Calculated properties

Q: What does r2SCAN+rVV10 give for Br5 Np1 Sn1 [P21/m]?
A: The cell volume per atom is 32 Å^3/atom.

Q: What does r2SCANh give for Hg2 Pb3 S6 Sn1 [P3m1]?
A: The cell volume per atom is 24 Å^3/atom.

Task: estimate the MACE-MPA-0 (machine-learned potential) result for Ag2 Hg1 Pb1 S2 Te2 [C2].
Answer: cell volume per atom 31 Å^3/atom

Task: estimate the BLYP result for fcc Pd.
Answer: cell volume per atom 16 Å^3/atom
In experiments on it, the volume is 14.71 Å³/atom (diffraction).

Task: estimate the r2SCAN+U+rVV10 result for Co1 F3 [C2/m].
Answer: cell volume per atom 13 Å^3/atom
Measurements on Co1 F3 (R-3c) find a volume of 12.09 Å³/atom (diffraction).

Task: estimate the DFT (r2SCAN) result for Mn3Fe3Ge2B [P-62m].
Answer: cell volume per atom 12 Å^3/atom

Task: estimate the DFT (r2SCAN) result for D022-TiGa3.
Answer: cell volume per atom 15 Å^3/atom
When TiGa3 (I4/mmm) is measured, the volume is 15.67 Å³/atom (diffraction).

Q: What does r2SCAN+rVV10 give for B6 Mo1 O12 [R-3]?
A: The cell volume per atom is 10 Å^3/atom.

Task: estimate the DFT (LDA) result for Co2 Fe9 Pd1 [P4/mmm].
Answer: cell volume per atom 11 Å^3/atom

Q: What does DFT (PBEsol) give for Mn2 V1 [I4/mmm]?
A: The cell volume per atom is 11 Å^3/atom.

Task: estimate the PET-OMAD-S (machine-learned potential) result for Cd2 S1 Se3 Zn2 [P3m1].
Answer: cell volume per atom 24 Å^3/atom

Q: What does PET-OMAD-S (machine-learned potential) give for In1 Sn1 Ti6 [Pm-3]?
A: The cell volume per atom is 17 Å^3/atom.

Task: estimate the r2SCAN+rVV10 result for C11H13CuN5O4 [P-1].
Answer: cell volume per atom 9 Å^3/atom

Task: estimate the DFT (r2SCAN) result for C5 Re2 W4 [P63/mmc] (NM calculation).
Answer: cell volume per atom 11 Å^3/atom

Task: estimate the PET-OMat-S (machine-learned potential) result for As2 In1 Zn1 [P2/m].
Answer: cell volume per atom 22 Å^3/atom

Q: What does DFT (PBEsol) give for L12 FePd3?
A: The cell volume per atom is 14 Å^3/atom.